DFT results

manganese (Mn) (space group I-43m, cubic) was studied in r2SCAN meta-GGA, where its V/N equals 14.3 Å³/atom. In the lab, it shows a volume of 12.21 Å³/atom (298 K, diffraction).

TiVO4 (space group Cmmm) was studied in r2SCAN+U, where its absolute value of the nuclear quadrupole coupling constant of vanadium equals 11.6 MHz and its maximum vanadium nuclear quadrupole resonance (NQR) frequency equals 2.47 MHz.

Within r2SCAN meta-GGA, LaMg2H7 (space group P41212) (remark: signs depend on the cell's orientation) is found to have an e14 component of the piezoelectric stress tensor of -0.06 C m⁻².

Within r2SCAN meta-GGA, trimanganese carbide (Mn3C) (space group Pnma, orthorhombic) is found to have a μ0M of 0.73 T and a spin polarization at the Fermi level of -18 %.

trigonal Mg3Nb6O11(01-12) covered by cubic ZnSe2(100) was studied in r2SCAN+rVV10, where its work per unit area to separate the interface into two free surfaces equals 2.03 J/m2, its minimum interfacial distance equals 2.55 Å and its interface dipole Δ equals 1.30 eV.

Ca2Pd6Ga (space group C2/m) was studied in vdW-DF3-opt1, where its mean density of states in a window of roughly ±0.4 eV centred on EF equals 0.411 states/eV per atom.

Within r2SCAN+SOC, mobile electrons in PtIn6Ge2O9 (space group Fm-3m, cubic) is found to have a Seebeck coefficient (1e+18 cm⁻³ doping, 900 K) of -592 μV/K, a Seebeck coefficient (1e+19 cm⁻³ doping, 900 K) of -396 μV/K, a Seebeck coefficient (1e+20 cm⁻³ doping, 900 K) of -214 μV/K and a Seebeck coefficient (1e+21 cm⁻³ doping, 900 K) of -73 μV/K.

Pnma Sb2Se3(101) on P63/mmc MnTe(10-10) was studied in r2SCAN+rVV10 with HSE06 band edges, where its valence band offset of Sb2Se3 with respect to MnTe equals -0.642 eV and its conduction band offset of Sb2Se3 with respect to MnTe equals -0.367 eV.

Pd2Pt5Cu2 (space group C2/m, monoclinic) was studied in r2SCAN meta-GGA, where its E_f equals -0.08 eV atom⁻¹.

In2AsN (space group P4/mmm, tetragonal) was studied in DFT-LDA, where its wavenumber of the lowest-lying optical phonon at the Brillouin zone centre (negative if imaginary) equals -174.0 cm^-1.

CaLaMg2Co (space group P4/mmm, tetragonal) was studied in r2SCAN+SOC, where its orbital moment μL of Co for spins parallel to the c axis equals 0.054 μB and its local orbital moment on Co for spin quantisation along the a axis equals 0.030 μB.

Within r2SCAN meta-GGA, Sc3O3Se (space group R-3) is found to have a hull distance of 103 meV atom⁻¹, an E_coh of 6.48 eV atom⁻¹ and a D_calc of 4.17 g/cm^3.

Within PET-MAD-S 1.6 (machine-learned potential), half-Heusler TiPdSn is found to have a wavenumber of the lowest-lying optical phonon at the Brillouin zone centre (negative if imaginary) of 190.5 cm^-1.

Within SCAN, Mg2ZnCdO4 (space group P-1, triclinic) (remark: doubtful: it includes the strain energy of another functional's geometry) is found to have an E_f of -2.17 eV atom⁻¹.

Within r2SCAN+SOC, V2WO8 (space group Cm) is found to have an intrinsic thermopower at 900 K of -233 μV/K.

glassy Zr0.73Hf0.27O1.31N0.46 was studied in r2SCAN with HSE06's shift (remark: a learned potential made the glass), where its calculated Tauc optical gap equals 3.485 eV and its n(633 nm) equals 2.374.